Simulation summary

| compound | symmetry | system | functional | remark | mean atomic volume [Å³ per atom] | experimental value |
|---|---|---|---|---|---|---|
| hcp aluminum | P6<sub>3</sub>/mmc, no. 194 | - | DFT-r2SCAN | - | 16 | Al (Fm-3m): volume 16.41 Å³/atom (diffraction) |
| C6H4BrNO3 | P21/c | at 1 GPa | r2SCAN+rVV10 | - | 11 | C6H4BrNO3 (P21/c) at ambient pressure: volume 12.58 Å³/atom (293 K, diffraction) |
| trigonal Mg-Al compound Mg<sub>2</sub>Al<sub>7</sub> | P-31m, no. 162 | - | DFT-r2SCAN | - | 17 | - |
| rhombohedral magnesium gallium oxide (Mg<sub>2</sub>Ga<sub>2</sub>O<sub>5</sub>) | R3m, no. 160 | - | DFT-HSE06 | - | 11 | - |
| monoclinic calcium hafnium zirconium nitride (CaHfZrN<sub>3</sub>) | C2/m, no. 12 | - | DFT-PBEsol | - | 12 | - |
| BaAuZn2Sn | I4mm | - | DFT-r2SCAN | - | 24 | - |
| orthorhombic Mg-Zr-Ti-Pd compound Mg<sub>3</sub>ZrTi<sub>2</sub>Pd<sub>6</sub> | Immm, no. 71 | - | PET-MAD-S 1.6 (machine-learned potential) | - | 16 | - |
| orthorhombic Pd-Pt-Cu compound Pd<sub>6</sub>PtCu<sub>5</sub> | Cmmm, no. 65 | - | DFT-r2SCAN | - | 14 | - |
| orthorhombic HgPb<sub>3</sub>S<sub>3</sub>Se | Pmmm, no. 47 | - | HSEsol | - | 25 | - |
| Hg2Tl4SeO | P2/m | - | DFT-r2SCAN | doubtful: it relaxed to a cell whose proportions differ from the given one's by over 8% | 30 | - |
| Co7Al22O40 | C2 | - | DFT-r2SCAN | - | 9 | - |
| PuRbI₄ | C2/m | - | r2SCAN+rVV10 | - | 47 | - |
| Sr4AcAsSe4 | I4/mmm | - | r2SCAN+rVV10 | - | 31 | - |
| Ag2BeSiSe4 | I-4 | - | DFT-r2SCAN | - | 22 | - |
| Fr2NaYbI6 | Fm-3m | - | r2SCAN+rVV10 | - | 44 | - |
| triclinic lithium niobium oxide (Li<sub>8</sub>NbO<sub>6</sub>) | P-1, no. 2 | - | DFT-r2SCAN | - | 9 | - |
| monoclinic lithium titanium osmium oxide (Li<sub>4</sub>TiOsO<sub>6</sub>) | C2, no. 5 | - | DFT-r2SCAN | - | 9 | - |
| orthorhombic calcium bismuth oxide (CaBi<sub>4</sub>O<sub>9</sub>) | Cmc2<sub>1</sub>, no. 36 | - | DFT-HSE06 | - | 15 | - |
| cubic silver titanium selenide (Ag<sub>3</sub>TiSe<sub>4</sub>) | P-43m, no. 215 | - | r2SCAN+rVV10 | - | 29 | - |
| orthorhombic Co-Pd-Pt-Ni compound CoPd<sub>3</sub>PtNi<sub>4</sub> | Fmm2, no. 42 | - | DFT-PBEsol | - | 13 | - |
| rhombohedral zinc scandium tin oxide (ZnSc<sub>2</sub>SnO<sub>6</sub>) | R3, no. 146 | - | DFT-r2SCAN | - | 12 | - |
| trigonal lithium zirconium nitride | P-3m1, no. 164 | - | DFT-r2SCAN | - | 10 | - |
| rutile niobium dioxide | - | P = 2.5 GPa | SevenNet-0 (machine-learned potential) | - | 12 | NbO2 (I41/a) at ambient pressure: volume 11.68 Å³/atom (diffraction) |
| trigonal Ba<sub>2</sub>HgZnO<sub>2</sub>Se<sub>2</sub> | P3m1, no. 156 | - | DFT-r2SCAN | - | 24 | - |